Computed values

Experimentally, NiB (Cmcm) has a volume of 8.02 Å³/atom (diffraction). We ran DFT-PBEsol on nickel monoboride (space group I4₁/amd) and found that its volume per atom is 7.9 Å³/atom.
In experiments on PbSb2O6 (P-31m) at ambient pressure, the volume is 14.49 Å³/atom (diffraction). When rosiaite-type lead metaantimonate (at 2.5 gigapascals) is calculated with PET-OMAD-S (machine-learned potential), the volume per atom is 14.3 Å³/atom.